Formula & Space group & System & Method & Share of the lattice thermal conductivity that is tunnelling between modes at 300 K by the Boltzmann equation in a learned potential [%] & Share of the heat-carrying phonons' scattering that is by four-phonon collisions at 300 K by the Boltzmann equation in a learned potential [%] & Free path beyond which half of the heat is carried at 300 K by the Boltzmann equation in a learned potential [nm] & Lattice thermal conductivity along a at 300 K by the Boltzmann equation in a learned potential [W/(m K)] & Lattice thermal conductivity along b at 300 K by the Boltzmann equation in a learned potential [W/(m K)] & Lattice thermal conductivity along c at 300 K by the Boltzmann equation in a learned potential [W/(m K)] & experimental value \\
\hline
AlTaO$_{4}$ & #109 & temperature: 300 & Boltzmann equation in PET-MAD, on a structure that the potential relaxed and DFT didn't & 5.06 & 4.5 & 44.2 & 11.00 & 11.00 & 14.53 & AlTaO4 (C2/m): thermal conductivity = 3.9 W/(m K) (polycrystal, 94.5% dense, 298 K, laser flash with DSC heat capacity) \\
Al$_{3}$SbTe$_{3}$ & #6 & temperature: 300 & Boltzmann equation in PET-MAD, on a structure that the potential relaxed and DFT didn't & 0.00 & 13.0 & 42.7 & 4.50 & 9.72 & 5.44 & - \\